Crystal  Space group  System  measured  Theory  Calculated band gap [eV]
orthorhombic Co2KSe3  Cmcm  -  -  r2SCANh  0.00
ZnCN2  I-42d  at 6 GPa  ZnCN2 (I-42d) at ambient pressure: band gap 4.32 eV (indirect gap)  HSE06  5.09
monoclinic SrGeP2O8  C2/m  uniaxially strained by +0.5% along [010]  -  HSE06  6.41
monoclinic CdMg5O6  C2/m  -  -  HSE06  4.55
Ba3Cu2O4Cl2  Pmma  -  -  HSE06  3.23
monoclinic FeCrSi2  P21  -  -  HSE06  0.00
B2NP  P-4m2  -  -  PBEsol  1.01
triclinic CdAgNa2Br6  P1  -  -  HSE06  0.98
monoclinic ZnBH5  C2/c  -  -  B3PW91  4.10
triclinic Tl2CN2 (thallium carbodiimide)  P-1  -  -  DD-RSH-CAM with spin-orbit coupling  2.20
CoSb3  Im-3  on the r2SCAN structure  band gap 0.04 eV (from Shubnikov-de Haas data, p-type)  r2SCAN0  1.45
Sc2TeN  P4/mmm  -  -  PBEsol  0.00
triclinic C28H46Mn  P-1  -  -  HSE06  3.30
monoclinic Ga4In2AsPSb4  Cm  -  -  PBEsol  0.00
tetragonal BeCa3ON2  P4/mmm  -  -  HSE06  2.30
monoclinic V6Ti2C4AsP3  Cm  -  -  HSE12s  0.00
triclinic Ca5Ge3O11  P-1  -  -  HSE06  5.19
hexagonal Sn3CoSc3Ge2  P-62m  -  -  r2SCAN  0.00
cubic Ni2B (dinickel boride)  Fm-3m  (3 1 1) facet, t_film = 8.7 Å  bulk Ni2B (I4/mcm): band gap 0 eV (metallic, no gap)  HSE06  0.00
tetragonal BiCa2K2As  P4mm  -  -  DSH  1.97
hexagonal AuHf4GeC2  P-6m2  -  -  r2SCAN+SOC  0.00
tetragonal AlIrTiCa  P4/nmm  -  -  HSE12s  0.00
orthorhombic Cu5Ni6Ge  Immm  -  -  r2SCAN  0.00
monoclinic Na6Si3OS8  P21/c  based on the r2SCAN crystal structure  Na6Si3OS8 (monoclinic): band gap 3.57 eV  HISS  5.16
tetragonal Al2Mn  P4/mmm  moments aligned in the same direction  -  LDA  0.00
orthorhombic ZrNa3F8  Cmcm  -  -  r2SCAN  2.42
orthorhombic Ir2CaBaGe6  Amm2  at 12 GPa  -  SG4  0.00
rhombohedral GeSi13  R3m  -  -  HSE06  1.08
tetragonal AuCuRb2C4  P4/mmm  3/3 superlattice  -  N12-SX  2.80
monoclinic SrI2·2H2O  C2/c  -  -  HSE06  4.36
monoclinic FeBi2F8  C2/m  -  -  r2SCAN+U  2.68
Cr2Fe3Al3  Immm  -  -  r2SCAN  0.00